[revTPSS] tetragonal ZrHfN2 [P4/mmm]: DOS within ~0.4 eV of EF = 0.319 states/eV per atom, alloy formation enthalpy from the Fm-3m parent compounds ZrN and HfN = 3.922 meV atom⁻¹
[LDA (VWN)] monoclinic NbTiZrN3 [C2]: DOS within ~0.4 eV of EF = 0.411 states/eV per atom
[LDA+SOC] ScAu [Pm-3m]: DOS within ~0.4 eV of EF = 0.907 states/eV per atom
[DFT (PBE)] B2 CoAl [Pm-3m]: DOS within ~0.4 eV of EF = 0.424 states/eV per atom
[DFT (PBEsol)] body-centered cubic Li, bcc starting configuration: DOS within ~0.4 eV of EF = 0.482 states/eV per atom, free-carrier plasma energy averaged over all directions = 6.715 eV, directionally averaged resistivity–mean free path product = 9.428 10⁻¹⁶ Ω m² [measured: plasma energy 6.4 eV (by fitting optical data)]
[DFT (PBEsol)] cubic Os3RuSi4 [Im-3m]: DOS within ~0.4 eV of EF = 0.153 states/eV per atom, Voigt–Reuss–Hill shear modulus = 135.5 GPa, Young's modulus (Voigt–Reuss–Hill average) = 354.3 GPa, max. Γ phonon freq. (computed cell) = 328.3 cm⁻¹, alloy formation enthalpy from the Pm-3m parent compounds OsSi and RuSi = 2.130 meV atom⁻¹, νH = 0.307
[r2SCAN meta-GGA] bcc W: DOS within ~0.4 eV of EF = 0.418 states/eV per atom, free-carrier plasma energy averaged over all directions = 7.697 eV, directionally averaged resistivity–mean free path product = 8.584 10⁻¹⁶ Ω m² [measured: plasma energy 6.2 eV (295 K, Drude fit); W (Im-3m): product of resistivity and mean free path 10.1 10⁻¹⁶ Ω m² (film, by Fuchs' model, Fuchs-Sondheimer fit of resistivity against thickness)]
[DFT-LDA] Mg4NiAg3Sb4 [P-43m]: DOS within ~0.4 eV of EF = 0.229 states/eV per atom
[r2SCAN meta-GGA] B27 TiSi, vanadium dopant on a Ti site, with 6.25% vanadium: DOS within ~0.4 eV of EF = 0.399 states/eV per atom
[r2SCAN meta-GGA] hcp Mg [P63/mmc] (remark: doubtful): DOS within ~0.4 eV of EF = 0.334 states/eV per atom
[DFT (PBE)] monoclinic Ru4NbTaSc2Si4 [Pm], +3.38% [001]/[100] shear strain: DOS within ~0.4 eV of EF = 0.571 states/eV per atom, strain energy per atom = 4.552 meV atom⁻¹, shear stress σs = 2.774 GPa
[DFT-LDA] OsC2 [Immm], on the lattice of OsB2: DOS within ~0.4 eV of EF = 0.326 states/eV per atom
[PBE+D3(BJ)] NbWMo2S8 [Pmm2], I substituting for S (site 4 of 4), 1 in 16: DOS within ~0.4 eV of EF = 0.141 states/eV per atom
[DFT (PBEsol)] trigonal HfZr5CN5 [P3m1], S dopant on a N site (site 1 of 5), site fraction 1/15: DOS within ~0.4 eV of EF = 0.301 states/eV per atom
[LAK] cubic Zr [Fm-3m]: DOS within ~0.4 eV of EF = 1.284 states/eV per atom
[r2SCAN+rVV10] cubic Ti3ZrN4 [Pm-3m]: DOS within ~0.4 eV of EF = 0.422 states/eV per atom